Computed values

ScSe2 [C2/m] by r²SCAN → C<sub>v</sub>(50 K) 21.9 J/(mol K), C<sub>v</sub>(100 K) 48.6 J/(mol K), C<sub>v</sub>(200 K) 66.0 J/(mol K), C<sub>v</sub>(298 K) 70.8 J/(mol K), C<sub>v</sub>(600 K) 73.8 J/(mol K), C<sub>v</sub>(1000 K) 74.4 J/(mol K)
Sr2Pd12Ga7 [P-6] by r²SCAN → E above hull 35 meV per atom, cohesive energy of the solid 4.17 eV per atom, electronic density of states at the Fermi level N(E<sub>F</sub>) 0.33 per eV per atom, γ<sub>bare</sub> 16.6 mJ/(mol K²), ρ<sub>calc</sub> 9.03 g/cm³
FeGaHfIr [F-43m], (110) surface, 6.5 Å film by PBEsol+DMFT → γ 37.912 mJ/(mol K²)
CaO [P63/mmc] by GGA-PBEsol → lowest ω<sub>opt</sub>(Γ) (< 0 if imaginary) 182.7 1/cm, isotropically averaged linear thermal expansion coefficient (TEC) at room temperature 13.08 ppm/K, α<sub>⊥c</sub>(300 K) 13.36 ppm/K, CTE ∥ c at room temperature 12.51 ppm/K, overall Grueneisen parameter (T = 300 K) 1.672, heat capacity at constant pressure (300 K) 43.02 J/(mol K); vs experiment: CaO (Fm-3m): linear thermal expansion coefficient 13.1 10⁻⁶/K (ceramic, mean up to the upper temperature), linear thermal expansion coefficient 12.6 10⁻⁶/K (294 to 811 K), linear thermal expansion coefficient 14 10⁻⁶/K (ceramic, 298 to 1073 K, 96.3% dense), Grüneisen parameter 1.35 (300 K), heat capacity 42.8 J/(mol K)
3R-NbSe<sub>2</sub> by r²SCAN+rVV10 → E above hull 0.0 meV per atom, cohesive energy of the solid 5.07 eV per atom, electronic density of states at the Fermi level N(E<sub>F</sub>) 0.36 per eV per atom, γ<sub>bare</sub> 2.55 mJ/(mol K²), ρ<sub>calc</sub> 6.17 g/cm³; vs experiment: NbSe2 (P63/mmc): Sommerfeld coefficient 19.08 mJ/(mol K²) (from 0.6 to 10 K, by relaxation calorimetry, on a single crystal), density 6.3 g/cm³
GeMoSi [P4/nmm] by r²SCAN, harmonic, at constant volume → lattice specific heat at 298 K in the harmonic approximation (r2SCAN) 65.1 J/(mol K)
Ga<sub>3</sub>Nb<sub>5</sub> [I4/mcm] by r²SCAN → E above hull 21 meV per atom, cohesive energy of the solid 5.49 eV per atom, electronic density of states at the Fermi level N(E<sub>F</sub>) 0.56 per eV per atom, γ<sub>bare</sub> 10.48 mJ/(mol K²), ρ<sub>calc</sub> 8.27 g/cm³
LaScPd2Ga2 [P-3m1] by PBEsol+DMFT → γ 11.562 mJ/(mol K²)
Mg<sub>2</sub>P<sub>2</sub>Rh<sub>5</sub>Sn [P4/mbm] by r²SCAN → E above hull 55 meV per atom, cohesive energy of the solid 4.78 eV per atom, electronic density of states at the Fermi level N(E<sub>F</sub>) 0.35 per eV per atom, γ<sub>bare</sub> 8.2 mJ/(mol K²), ρ<sub>calc</sub> 8.18 g/cm³, ΔH<sub>f</sub> (incl. SOC) -0.713 eV per atom
Co3GaAl2In [C2/m] by PBEsol+DMFT → γ 22.239 mJ/(mol K²)
Ta7Nb2Pd [P-1] by r²SCAN → E above hull 50 meV per atom, cohesive energy of the solid 7.31 eV per atom, electronic density of states at the Fermi level N(E<sub>F</sub>) 0.95 per eV per atom, γ<sub>bare</sub> 22.3 mJ/(mol K²), ρ<sub>calc</sub> 14.65 g/cm³, ΔH<sub>f</sub> (incl. SOC) -0.044 eV per atom
YBi2F11 [Ibam] by r²SCAN → E above hull 58 meV per atom, cohesive energy of the solid 4.11 eV per atom, electronic density of states at the Fermi level N(E<sub>F</sub>) 0.06 per eV per atom, γ<sub>bare</sub> 2.1 mJ/(mol K²), ρ<sub>calc</sub> 5.32 g/cm³, ΔH<sub>f</sub> (incl. SOC) -2.718 eV per atom